Simulation summary

formula & space group & case & theory & result & measured \\
\hline
magnesium silicon nitride (MgSiN2) & P3m1 & - & PET-OMAD-S (machine-learned potential) & lowest optical phonon at the zone centre (negative if imaginary) 189.5 cm⁻¹; mean linear thermal expansion coefficient at 300 K 4.225 10⁻⁶/K; thermal expansion coefficient across the c axis at 300 K 3.601 10⁻⁶/K; thermal expansion coefficient along the c axis at 300 K 5.473 10⁻⁶/K; mean Grüneisen parameter at 300 K 0.817; heat capacity at constant pressure at 300 K 63.96 J/(mol K) & MgSiN2 (Pna21): linear thermal expansion coefficient = 3.82 10⁻⁶/K (polycrystal, 300 K), linear thermal expansion coefficient = 4 10⁻⁶/K (along c, 300 K, neutron powder diffraction), heat capacity = 61.72 J/(mol K) (polycrystal, 300 K, adiabatic calorimetry) \\
Hf2N2S & P-3m1 & - & GGA-PBEsol & lowest optical phonon at the zone centre (negative if imaginary) 120.5 cm⁻¹; mean linear thermal expansion coefficient at 300 K 6.558 10⁻⁶/K; thermal expansion coefficient across the c axis at 300 K 5.040 10⁻⁶/K; thermal expansion coefficient along the c axis at 300 K 9.594 10⁻⁶/K; mean Grüneisen parameter at 300 K 1.517; heat capacity at constant pressure at 300 K 98.40 J/(mol K) & - \\
titanium(III) nitride (TiN) & P63/mmc & - & r²SCAN & lowest optical phonon at the zone centre (negative if imaginary) 274.1 cm⁻¹; mean linear thermal expansion coefficient at 300 K 4.963 10⁻⁶/K; thermal expansion coefficient across the c axis at 300 K 5.000 10⁻⁶/K; thermal expansion coefficient along the c axis at 300 K 4.890 10⁻⁶/K; mean Grüneisen parameter at 300 K 1.280; heat capacity at constant pressure at 300 K 37.36 J/(mol K) & TiN (cubic, Fm-3m): linear thermal expansion coefficient = 9.3 10⁻⁶/K; TiN (rock-salt, Fm-3m): heat capacity = 37.07 J/(mol K) (298 K); TiN (δ, Fm-3m): linear thermal expansion coefficient = 9.35 10⁻⁶/K (293 to 1273 K) \\
Al5As6Ga & Pmm2 & - & PET-OMAD-S (machine-learned potential) & lowest optical phonon at the zone centre (negative if imaginary) 57.37 cm⁻¹; mean linear thermal expansion coefficient at 300 K 3.751 10⁻⁶/K; mean Grüneisen parameter at 300 K 0.463; heat capacity at constant pressure at 300 K 268.6 J/(mol K); entropy at 298.15 K 353.8 J/(mol K) & - \\
HfMgO6Sc2 & R-3 & - & GGA-PBEsol & lowest optical phonon at the zone centre (negative if imaginary) 134.6 cm⁻¹; mean electronic relative permittivity 4.145; mean linear thermal expansion coefficient at 300 K 6.569 10⁻⁶/K; mean Grüneisen parameter at 300 K 0.822; heat capacity at constant pressure at 300 K 191.0 J/(mol K); entropy at 298.15 K 169.7 J/(mol K) & - \\
Y4O & Pm-3m & - & GGA-PBEsol & lowest optical phonon at the zone centre (negative if imaginary) 145.9 cm⁻¹; mean linear thermal expansion coefficient at 300 K 13.94 10⁻⁶/K; mean Grüneisen parameter at 300 K 1.585; heat capacity at constant pressure at 300 K 124.70 J/(mol K); entropy at 298.15 K 183.30 J/(mol K) & - \\
Cu2PbY & Fm-3m & - & PET-OMAD-S (machine-learned potential) & lowest optical phonon at the zone centre (negative if imaginary) 111.2 cm⁻¹; mean linear thermal expansion coefficient at 300 K 20.52 10⁻⁶/K; mean Grüneisen parameter at 300 K 2.265; heat capacity at constant pressure at 300 K 101.36 J/(mol K); entropy at 298.15 K 176.80 J/(mol K) & - \\
tantalum monoarsenide (TaAs) & I41md & P = 8 GPa & PET-OMAD-S (machine-learned potential) & lowest optical phonon at the zone centre (negative if imaginary) 128.4 cm⁻¹; mean linear thermal expansion coefficient at 300 K 5.968 10⁻⁶/K; mean Grüneisen parameter at 300 K 1.631; heat capacity at constant pressure at 300 K 46.34 J/(mol K); entropy at 298.15 K 58.56 J/(mol K) & - \\